First-principles data

Task: estimate the DFT (LDA) result for LiBa2Cd (Fm-3m, #225).
Answer: magnetic moment per atom 0.00 μ_B/atom

Task: estimate the DFT (r2SCAN) result for RbAu3 (P-62m, #189).
Answer: minimum principal-axis plasma energy ħω_p,min 2.51 eV, total solar absorptance of a smooth, flat surface 38 %, localised surface plasmon Q factor (−ε1/ε2) for 555 nm light 1.48, reflectance R at λ = 555 nm 53 % and difference in %R between polarizations (λ = 555 nm) 68 points

Q: What does DFT-PBEsol give for AgZnPS4 (I-4, #82) (remark: without LO-TO splitting)?
A: The highest Γ-point phonon frequency is 526 1/cm.

Task: estimate the DFT (r2SCAN) result for TaB4 (C2/m, #12) (non-spin-polarized).
Answer: density ρ 9.05 g/cm^3, cohesive energy (E_coh) 6.88 eV atom⁻¹ and density of states at the Fermi level 0.21 per eV per atom

Task: estimate the DFT-PBE result for rock-salt BaSe (+1% (001) biaxial strain).
Answer: E(ε) − E(0) 1.977 meV per atom and direction-averaged in-plane stress σip (positive for tension) 0.815 GPa

Task: estimate the DFT (r2SCAN) result for zinc-blende AlAs (F-43m).
Answer: cell volume per atom 22.9 Å3/atom
As measured, it has a volume of 22.67 Å³/atom (diffraction).

Q: What does VASP (HSE06 on PBE+U geometries) give for Hg in 4 nm of Ga22In14N36?
A: The log10 of the SRH recombination lifetime is -4.23 s and the log10 of the IQE at an injection current density of 10 A/cm² is 1.88 %.

Q: What does DFT (LDA) give for a two-dimensional structure of SnHgS2 (R3m, #160) (3-layer stack)?
A: The cleavage energy Ecl is 1.19 J m-2.

Task: estimate the DFT (r2SCAN) result for Fe3Co4Ga (R-3m, #166).
Answer: max. atomic moment 3.06 Bohr magnetons, saturation magnetisation μ_0M_s 1.91 T, magnitude of the spin polarisation P at the Fermi energy 100 % and energy change from FM to the most stable non-FM ordering 85 meV per magnetic atom

Q: What does hybrid DFT (HSE06) give for MgMn3S4 (Pm-3m, #221)?
A: The theoretical minimum direct energy gap is 3.30 eV.

Q: What does DFT-PBE give for In2ZrF6 (Pnnm)?
A: The theoretical minimum direct energy gap is 3.56 eV.

Task: estimate the rev-vdW-DF2 result for LiOH (P4/nmm, #129).
Answer: density ρ 1.47 g/cm^3 and energy relative to the most stable decomposition products -64 meV per atom
In experiments on LiOH (P4/nmm), the density is 1.46 g/cm³ (tetragonal, 298 K).

Q: What does PET-OMAD-S (machine-learned potential) give for CdAs2O6 (P-31m, #162) (+2.25% axial strain in the [0001] direction)?
A: The cell volume per atom is 11.5 Å3/atom.
In experiments on unstrained CdAs2O6 (P-31m), the volume is 10.91 Å³/atom (293 K, diffraction).

Q: What does r2SCAN+rVV10 give for RbFeSe2 (C2/c, #15)?
A: The formation energy is -0.93 eV atom⁻¹.

Task: estimate the DFT-PBEsol result for B1 TaC (remark: without LO-TO splitting).
Answer: highest Γ-point phonon frequency 563 1/cm

Task: estimate the hybrid DFT (HSE06) result for InGeBr3 (R-3).
Answer: theoretical energy gap 3.17 eV